Simulation summary

Q: What does r2SCAN+SOC give for AlFe8NbTa2 in P3m1?
A: The spin magnetisation is 1.17 T.

Q: What does r2SCAN+SOC give for Ga2Ir2Co2MnTi in P-4m2?
A: The spin magnetisation is 0.57 T.

Task: estimate the r2SCAN+SOC result for Sc6FeSn2 in P-62m.
Answer: spin magnetisation 0.06 T

Task: estimate the r2SCAN+SOC result for Zn2FeMn in P4mm.
Answer: spin magnetisation 1.38 T

Q: What does r2SCAN+SOC give for Pd5MnP in P4/mmm?
A: The spin magnetisation is 0.52 T.
As measured, it has a saturation moment per atom of 0.5714 μB (anti-CeCoIn5-type tetragonal, powder, 2 K, isothermal magnetization).

Task: estimate the r2SCAN+SOC result for FeB in I4_1/amd.
Answer: spin magnetisation 1.53 T
Experiment gives FeB (FeB type, Pnma) a saturation moment per atom of 0.56 μB (bulk magnetic measurements).

Task: estimate the r2SCAN+SOC result for Co5Ni7 in Cmmm.
Answer: spin magnetisation 1.30 T

Task: estimate the r2SCAN+SOC result for C1b SnAuMn.
Answer: spin magnetisation 0.76 T
In the lab, SnAuMn (F-43m) shows a saturation moment per atom of 1.267 μB (saturation magnetisation).

Task: estimate the r2SCAN+SOC result for GaPd5Mn2 in Pbam.
Answer: spin magnetisation 0.92 T

Task: estimate the r2SCAN+SOC result for IrNiFeMo in I-4m2.
Answer: spin magnetisation 0.61 T

Task: estimate the r2SCAN+SOC result for ZnAg2F5 in Cc.
Answer: spin magnetisation 0.11 T

Task: estimate the r2SCAN+SOC result for C10H14MnN4O8 in P-1.
Answer: spin magnetisation 0.17 T

Q: What does r2SCAN+SOC give for francisite-type YCu3O8Se2Cl?
A: The spin magnetisation is 0.17 T.

Q: What does r2SCAN+SOC give for Ti2TlBr6 in C2/m?
A: The spin magnetisation is 0.12 T.

Task: estimate the r2SCAN+SOC result for ScCoAs in Pnma.
Answer: spin magnetisation 0.25 T

Task: estimate the r2SCAN+SOC result for ZnNi4 in I4/m.
Answer: spin magnetisation 0.45 T

Task: estimate the r2SCAN+SOC result for Mn2FeRh in I-4m2.
Answer: spin magnetisation 0.71 T

Q: What does r2SCAN+SOC give for RuMnZrHf in P4mm?
A: The spin magnetisation is 0.32 T.

Q: What does r2SCAN+SOC give for FePd4 in I4/m?
A: The spin magnetisation is 0.74 T.

Q: What does r2SCAN+SOC give for InNi2CoN in P4/mmm?
A: The spin magnetisation is 0.27 T.

Task: estimate the r2SCAN+SOC result for Co5Fe5V2Y in Imm2.
Answer: spin magnetisation 1.18 T

Q: What does r2SCAN+SOC give for ZnPt2Co in I4/mmm?
A: The spin magnetisation is 0.49 T.

Task: estimate the r2SCAN+SOC result for Cu2RhNi2 in C2/m.
Answer: spin magnetisation 0.40 T